First-principles data

compound	symmetry	system	theory	result	experimental value
GaRhNiSc	No. 216	-	r2SCAN meta-GGA	⟨q<sub>Bader</sub>⟩(Sc) 1.54 e; ⟨q<sub>Bader</sub>⟩(Ni) -0.50 e; ⟨q<sub>Bader</sub>⟩(Rh) -1.17 e; ⟨q<sub>Bader</sub>⟩(Ga) 0.13 e	-
V<sub>7</sub>Ba<sub>8</sub>O<sub>22</sub>	No. 12	-	r2SCAN+U	net magnetic moment μ 0.2 μB/atom	-
MgCaSi	No. 189	-	r2SCAN meta-GGA	average volume per atom 23 Å^3/atom	MgCaSi (Pnma): volume 22.68 Å³/atom (100 K, diffraction)
NpSrKO₄	I4mm, #107	-	r2SCAN+U	⟨q<sub>Bader</sub>⟩(K) 0.84 e; ⟨q<sub>Bader</sub>⟩(Sr) 1.64 e; ⟨q<sub>Bader</sub>⟩(Np) 2.63 e; ⟨q<sub>Bader</sub>⟩(O) -1.28 e	-
MnMg<sub>6</sub>O<sub>8</sub>	No. 225	-	r2SCAN+U	net magnetic moment μ 0.0 μB/atom	-
TiFeB2	Amm2	-	DFT (PBEsol)	lowest ω<sub>opt</sub>(Γ) (< 0 if imaginary) 239.1 1/cm	-
RhZnF<sub>6</sub> (0001) surface	No. 148	top layer 3 F, then Rh, from the bulk band edges	r2SCAN meta-GGA	valence band maximum below the vacuum level 9.1 eV	-
SiP	No. 160	-	HLE17	hole eff. mass (directional harmonic avg.) 0.544 m0	-
ordered Hg<sub>0.5</sub>Cd<sub>0.5</sub>Se	No. 26	-	PET-OMat-S (machine-learned potential)	lowest ω<sub>opt</sub>(Γ) (< 0 if imaginary) 22.33 1/cm	-
Ta<sub>2</sub>HfTe<sub>6</sub>	No. 12	-	r2SCAN+rVV10	bulk modulus B<sub>0</sub> 31 GPa	-
GaAgCuMg	No. 216	-	r2SCAN meta-GGA	ε<sub>2</sub> at 3 eV excluding the intraband (Drude) term 18; ε<sub>2</sub> at 5 eV excluding the intraband (Drude) term 3.7	-
ScAsTe	P4/nmm	-	r2SCAN meta-GGA	density of electronic states g(E) within roughly 0.2 eV on either side of the Fermi level 0.324 states/eV per atom	-
Cr<sub>2</sub>MgSe<sub>4</sub>	No. 227	-	r2SCAN meta-GGA	B/G ratio 2.46; compressional wave velocity 4.80 km/s; transverse elastic wave velocity v<sub>t</sub> 2.46 km/s; Debye-averaged speed of sound 2.76 km/s; Debye temperature T<sub>D</sub> 293 K; glass limit of κ<sub>lat</sub> 0.69 W/mK	-
Mg<sub>2</sub>B<sub>2</sub>O<sub>5</sub> (10-1) surface	No. 2	top layer O, then Mg	r2SCAN meta-GGA	theoretical band gap at the surface 4.62 eV	-
D023-Al<sub>3</sub>V	-	-	r2SCAN meta-GGA	EFG V<sub>zz</sub> (V) -2.03 ×10²¹ V/m²; asymmetry parameter of the electric field gradient at V 0.00; V quadrupolar coupling constant C<sub>Q</sub> (absolute value) 2.55 MHz; V NQR frequency ν<sub>NQR</sub> (highest line) 0.547 MHz	-
Na2H2Se	C2/c	-	r2SCAN meta-GGA	m<sub>h</sub>* (4° from c*) 1.6 m0; effective hole mass parallel to b 2.6 m0; m<sub>h</sub> at 4° to [100] 3.7 m0	-